DFT results

As1 Zn1 [No. 2], at a temperature of 300 K by r2SCAN meta-GGA (remark: metallic, and in good metals electrons carry most of the heat; the lattice part leaves out scattering by electrons, so may be too high) -> lattice contribution to the thermal conductivity parallel to a 5.7 W/m·K, lattice contribution to the b-axis thermal conductivity 4.9 W/m·K, κ_L along c 2.5 W/m·K; vs lab value: As1 Zn1 (Pbca): thermal conductivity 2 W/(m K) (295 K, total conductivity measured at 2-400 K)
Ca3 Ga3 O14 Sb1 Si2 [No. 150] by PBEsol+D3 (remark: doubtful: it includes the strain energy of another functional's geometry) -> formation energy from the elements -2.57 eV per atom
As4 Cu2 Mg2 Sr3 [No. 164], Pm_Sr, 1a site (0, 0, 0), most favorable growth conditions for the defect by r²SCAN with HSE06 band edges -> defect formation energy at mid-gap 1.00 eV
Hf2FeRu [P4/mmm] by r2SCAN meta-GGA -> magnetic transition temperature from mean-field theory (MFT) 440 K, T_CW 360 K
Np(PO4)F2 [Pmmn] by r²SCAN+rVV10 -> in-plane hole effective mass 3.3 m_0, density of states effective mass of holes 3.4 m_0, hole effective density of states (Nv) at room temperature 1.6e+20 per cm³, separation of the two highest valence bands in the VBM spin channel 0.13 eV, magnitude of the VBM offset between spin channels 1.39 eV
ordered Ta0.5Nb0.5 [No. 221] by r2SCAN meta-GGA -> intrinsic resistivity at 300 K 16.4 micro-ohm cm; vs lab value: Ta0.5Nb0.5 (alloy, Im-3m): resistivity 16.66 μΩ cm (300 K, drawn wire)
Ga1 In4 Mg4 [No. 139] by r2SCAN meta-GGA -> R at λ = 450 nm 88 %, R at λ = 550 nm 88 %, R at λ = 633 nm 86 %, R at λ = 650 nm 85 %
CaTb3Y12N16 [Im-3m] by r2SCAN meta-GGA (remark: 4f moments left out) -> magnetization M 0.00 μB per atom